Computed values

formula  space group  system  functional  remark  result  lab value
cubic NaSr4Ta3O12  Im-3m, cubic  -  GGA-PBEsol  doubtful  harmonic mean of the directional hole effective masses 2.578 m_0  -
MoSe2(0001)/MgF2(101)  -  -  r2SCAN+rVV10  -  work of interfacial separation 0.278 J/m^2; minimum distance across the interface d_min 3.10 Å; interface dipole -0.0167 eV  -
tetragonal LaYCu2O2S2  P4mm, tetragonal  valence-band holes  r2SCAN with spin–orbit coupling  -  Seebeck coefficient at 900 K and a carrier concentration of 1e+18 cm⁻³ 754 uV/K; Seebeck coefficient at 900 K and a carrier concentration of 1e+19 cm⁻³ 556 uV/K; Seebeck coefficient at 900 K and a carrier concentration of 1e+20 cm⁻³ 358 uV/K; Seebeck coefficient at 900 K and a carrier concentration of 1e+21 cm⁻³ 170 uV/K  -
Sr2Au3Si  Pmm2  (010) surface, ending in SrAuSi over SrAu2  r²SCAN  -  work function φ 3.40 eV  -
tetragonal TiRhPtAu  I-4m2, tetragonal  -  r²SCAN  -  second-order elastic constant C11 261 GPa; second-order elastic constant C12 213 GPa; second-order elastic constant C13 185 GPa; second-order elastic constant C33 319 GPa; second-order elastic constant C44 115 GPa; second-order elastic constant C66 134 GPa  -
K2GeF6  P-3m1  Ba on K's site  HSE  -  (+/-) charge transition level above the VBM 7.09 eV; (+/-) charge transition level below the CBM 1.66 eV  -
tetragonal Pt5GeSi  P4/mmm, tetragonal  -  r²SCAN  -  per-atom electron population of the occupied Si(3p) states 2.9; occupied Si 3p band center relative to the Fermi level -5.29 eV  -
triclinic Ag4P3Se4  P-1, triclinic  -  r²SCAN  -  second-order elastic constant C45 -1.2 GPa; second-order elastic constant C46 -2.0 GPa; second-order elastic constant C56 0.6 GPa  -
orthorhombic CsGdNiO3  Cmcm, orthorhombic  -  r2SCAN+U  -  largest magnetic moment from the spin density integrated over an atomic sphere 6.85 μB; min E(other magnetic orders) − min E(altermagnetic orders) -11 meV per magnetic atom  -
orthorhombic Cs3SbH2  Pnma, orthorhombic  -  r²SCAN  -  volume 37.8 Å3/atom  -
Cu2Ge  Fm-3m  -  LDA  -  volume 14.2 Å3/atom  -
melt-quenched amorphous Al0.5Y0.5O1.5  -  -  r2SCAN+rVV10  a learned potential made the glass  harmonic heat capacity at 500 K 0.665 J g⁻¹ K⁻¹; harmonic heat capacity at 600 K 0.691 J g⁻¹ K⁻¹  -
monoclinic Ca3Cd2Ge4  C2/m, monoclinic  -  WC  -  volume 22.8 Å3/atom  -
CdZn4Te4S  Imm2  Zn vacancy, site 4d at 0 0.2 0.05, in the growth that favours it most  r2SCAN+rVV10 with HSE06 band edges  further charges may be stable  midgap formation energy 0.64 eV  -
monoclinic LaGaAl  C2/m, monoclinic  -  SG4  -  volume 22.5 Å3/atom  -
trigonal CaTiTeO6  P312, trigonal  -  r²SCAN  -  distance to the convex hull 0.0 meV/atom; energy of cohesion 5.34 eV/atom; mass density 4.48 g/cm3; formation enthalpy with spin-orbit coupling -2.436 eV/atom  -
orthorhombic Mg3CuZn2  Cmcm, orthorhombic  -  r²SCAN  -  shortest Cu–Zn bond length 2.52 Å; shortest Mg–Cu bond length 2.56 Å  -
Mn3FeAs4  P2/m  -  r²SCAN  metallic, and in good metals electrons carry most of the heat  K/μ 1.81; longitudinal speed of sound 4.69 km s⁻¹; S-wave velocity V_S 2.64 km s⁻¹; Debye-averaged speed of sound 2.94 km s⁻¹; θ_D 342 K; minimum lattice thermal conductivity 0.85 W/mK  -
hexagonal PrCuAl  P-62m, hexagonal  -  r²SCAN  -  orbital-resolved DOS at E_F for Pr 5d (eV⁻¹ per Pr atom) 1.03; orbital-resolved DOS at E_F for Cu 3d (eV⁻¹ per Cu atom) 0.098; orbital-resolved DOS at E_F for Al 3p (eV⁻¹ per Al atom) 0.47  -
monoclinic Ca2Zn3Ga  Cm, monoclinic  -  r²SCAN  -  λ_ep 0.34; relative contribution of the three lowest phonon branches to λ 37 %; superconducting T_c 0.00 K; superconducting critical temperature T_c (anisotropic calculation) 0.00 K; phonon-enhanced Sommerfeld coefficient 6.7 mJ/(K² mol of formula units); N(E_F) for both spins 0.36 per eV per atom  -
tetragonal manganese(II,III) oxide  I4_1/amd, tetragonal  -  PET-OMATPES (a learned potential that was trained on r2SCAN), at its own relaxed structure and not DFT's  -  formation energy -2.10 eV/atom  formation enthalpy = -1387 kJ/mol (298 K)
Hf3Fe  Cmcm  -  GGA-PBEsol  -  formation energy -0.17 eV/atom  -
hexagonal indium monosulfide  P6_3/mmc, hexagonal  -  rev-vdW-DF2  -  volume 26.5 Å3/atom  InS (Pnnm): volume = 23.29 Å³/atom (diffraction)
hexagonal Mg6AgSn  P-6m2, hexagonal  -  r²SCAN  -  hyperbolic bandwidth 0.00 eV; mean ε2 over 800–2500 nm (interband only, no Drude term) 70  -